First-principles data

* WMoNiAl (F-43m): PBEsol+DMFT electronic heat capacity coefficient γ 9.428 mJ/(mol K²)
* Fe2Co2Al3Si (P4/mmm): PBEsol+DMFT electronic heat capacity coefficient γ 30.864 mJ/(mol K²)
* ZrVS2 (Pmma), on the lattice of ZrTiS2: PBEsol+DMFT electronic heat capacity coefficient γ 23.484 mJ/(mol K²)
* NiCuP2 (P-3m1): PBEsol+DMFT electronic heat capacity coefficient γ 3.296 mJ/(mol K²)
* V2Co4PtGeSi4 (I4mm), at 10 GPa: PBEsol+DMFT electronic heat capacity coefficient γ 47.51 mJ/(mol K²)
* LaNi2Ge2 (I4/mmm): PBEsol+DMFT electronic heat capacity coefficient γ 9.635 mJ/(mol K²); vs measured: Sommerfeld coefficient 12.4 mJ/(mol K²) (from 2.93 to 6.41 K, from the heat capacity, on a polycrystal)
* Nb4Pt (R-3m): PBEsol+DMFT electronic heat capacity coefficient γ 13.925 mJ/(mol K²)
* Co2C (Pnnm): PBEsol+DMFT electronic heat capacity coefficient γ 9.651 mJ/(mol K²)
* Fe8B3C (P422): PBEsol+DMFT electronic heat capacity coefficient γ 164.3 mJ/(mol K²)
* Ba3NiRu2Ir3As6 (F222), -1.2% biaxial strain in the (100) plane: PBEsol+DMFT electronic heat capacity coefficient γ 21.12 mJ/(mol K²)
* Ba2CoAgN (P4/mmm): PBEsol+DMFT electronic heat capacity coefficient γ 27.575 mJ/(mol K²)
* Hf4VC5, (001)-oriented film, about 11 Å thick ({100} on the underlying cubic axes), with B for the outermost C: PBEsol+DMFT (remark: doubtful: the k-mesh, or the interpolation on it, may be too coarse) electronic heat capacity coefficient γ 6.99 mJ/(mol K²)